DFT results

formula & symmetry & case & method & Mn²⁺ photoluminescence (PL) energy [eV] \\
\hline
BaZnO2 & #63 & - & a hybrid's calculation of manganese's light (HSE06 ΔSCF on r²SCAN+U's structure, scaled to measurement) & 2.119 \\
Mg3CdS4 & R-3m & - & a hybrid's calculation of manganese's light (HSE06 ΔSCF on r²SCAN+U's structure, scaled to measurement) & 1.877 \\
Mg2ZnO3 & #62 & ion: Mn2+, site: Mg & a hybrid's calculation of manganese's light (HSE06 ΔSCF on r²SCAN+U's structure, scaled to measurement) & 1.73 \\
okayamalite (Ca2SiB2O7) & - & - & a hybrid's calculation of manganese's light (HSE06 ΔSCF on r²SCAN+U's structure, scaled to measurement) & 2.13 \\
Mg3(SO4)2(SeO4) & I41/amd & - & a hybrid's calculation of manganese's light (HSE06 ΔSCF on r²SCAN+U's structure, scaled to measurement) & 2.6 \\
MgAl2S4 & #62 & - & a hybrid's calculation of manganese's light (HSE06 ΔSCF on r²SCAN+U's structure, scaled to measurement) & 1.754 \\
Rb2Ca2Si3O9 & #7 & - & a hybrid's calculation of manganese's light (HSE06 ΔSCF on r²SCAN+U's structure, scaled to measurement) & 2.009 \\
CaTi3O7 & #62 & - & a hybrid's calculation of manganese's light (HSE06 ΔSCF on r²SCAN+U's structure, scaled to measurement) & 1.955 \\